HfWTi2Si4 (Pm)
functional: DFT (PBEsol)
formation energy per atom: -0.64 eV atom⁻¹

C17H15N5O2 (P1)
functional: r2SCAN + spin-orbit coupling
spin-orbit-induced spin splitting in the valence band: 1 meV
magnitude of the conduction-band spin splitting: 0.00 meV

RbFe2S3 (Cmcm)
functional: r2SCAN meta-GGA
average volume per atom: 24.2 Å3/atom
measured: volume = 23.52 Å³/atom (diffraction)

Nb2RuIr5 (Pbam)
functional: r2SCAN meta-GGA
450 nm reflectance: 65 %
550 nm reflectance: 61 %
633 nm reflectance: 61 %
650 nm reflectance: 60 %

C6H18B3Cl6N3Si3 (R3c)
functional: r2SCAN+rVV10
energy above the hull (EAH): 49 meV/atom
E_coh per atom: 4.33 eV atom⁻¹
calculated density: 1.56 g/cm³

CuInSe2(110) [I-42d]/AlInAs2(100) [P-4m2] [zincblende (110)]
functional: r2SCAN+rVV10
remark: not checked against measurements
barrier height for holes going from CuInSe2 to AlInAs2: 0.21 eV
barrier height for electrons going from AlInAs2 to CuInSe2: -0.91 eV

NiZnSn2O6 (R3)
functional: r2SCAN meta-GGA
lowest optical-branch frequency at the BZ center (negative for an imaginary mode): 127.5 cm^-1

KAg3CdC6N6 (P312), +0.5% biaxial strain in the (0001) plane
functional: r2SCAN meta-GGA
lattice strain perpendicular to the (0001) planes: -0.300 %